Calculated properties

compound	space group	case	theory	remark	result	observed
Au2Ga2Y	P4/nmm, tetragonal	-	DFT (r2SCAN)	-	elastic constant (C11) 144 GPa; elastic constant (C12) 78.8 GPa; elastic constant (C13) 104 GPa; elastic constant (C33) 142 GPa; elastic constant (C44) 35.5 GPa; elastic constant (C66) 26.4 GPa	-
B3Ba5FO9	Pnma, orthorhombic	-	optB86b-vdW	-	lattice constant a 7.578 Å; lattice constant b 14.747 Å; lattice constant c 10.295 Å	a = 7.608, b = 14.83, c = 10.287 Å (293 K, diffraction, on the paper's own axes)
BaSrPdGa	R3m	at 2 GPa	hybrid DFT (HSE06)	without LO-TO splitting	highest zone-center phonon frequency 180 cm-1	-
CdSe2Zn	R3m, rhombohedral	electrons in the conduction band	r2SCAN with spin–orbit coupling	-	Seebeck coefficient at 600 K (doping 1e+18 per cm³) -308 μV/K; Seebeck coefficient at 600 K (doping 1e+19 per cm³) -135 μV/K; Seebeck coefficient at 600 K (doping 1e+20 per cm³) -43 μV/K	-
CaMnO4Si	Cmcm, orthorhombic	-	r2SCAN+U	-	mean electron effective mass 0.46 m_e	-
Rb4KHg3F12	Im-3m	-	DFT (r2SCAN)	-	net spin moment (with spin-orbit coupling) 0.96 μB per formula unit	-
C3H4KN3O4	C2/m, monoclinic	-	r2SCAN+rVV10	-	distance to the next valence band 0.00 eV	-
ScZnZr2	P4mm, tetragonal	-	DFT (r2SCAN)	-	states at the Fermi level 0.90 per eV per atom	-
C13H11FeN2O9	P-1, triclinic	-	r2SCAN+rVV10	-	mean Bader basin volume (N) 10.3 Å³; mean Bader basin volume (H) 4.2 Å³; mean Bader basin volume (Fe) 8.1 Å³; mean Bader basin volume (C) 8.9 Å³; mean Bader basin volume (O) 17.1 Å³	-
zirconium titanate	Pmn2_1, orthorhombic	2/2 SL	hybrid DFT (HSE06)	-	calculated band gap 4.25 eV	ZrTiO4 (alloy, Pbcn): band gap 3.65 eV (diffuse reflectance at room temperature)
IrPdB	Fdd2	(111) surface, ending in B over Ir and, on the other side, ending in Pd over Pd and Pd	DFT (r2SCAN)	-	mean surface energy 1.99 J/m²; mean tensile surface stress averaged over directions 2.4 N/m	-
CuNiV2	P4/mmm, tetragonal	-	DFT (r2SCAN)	-	permittivity at 633 nm (ε1) -1.7; permittivity at 633 nm (ε2) 22	-
GaGeNb	Fdd2, orthorhombic	-	DFT (r2SCAN)	-	bulk modulus 148 GPa	-
As2SSn6Te3	C2/m, monoclinic	-	r2SCAN+rVV10	-	reflectance (450 nm) 70 %; reflectance (550 nm) 73 %; reflectance (633 nm) 73 %; reflectance (650 nm) 72 %	-
hexagonal CsNiF3	P63/mmc	at 300 K	r2SCAN+U	-	median speed (heat carriers along the worst direction) 1.3 km/s; median lifetime (heat carriers along the worst direction) 3.8 ps	-
AsZr2	Pnma, orthorhombic	-	DFT (r2SCAN)	-	resistivity times mean free path along worst axis 27.6 ×10⁻¹⁶ Ω m²	-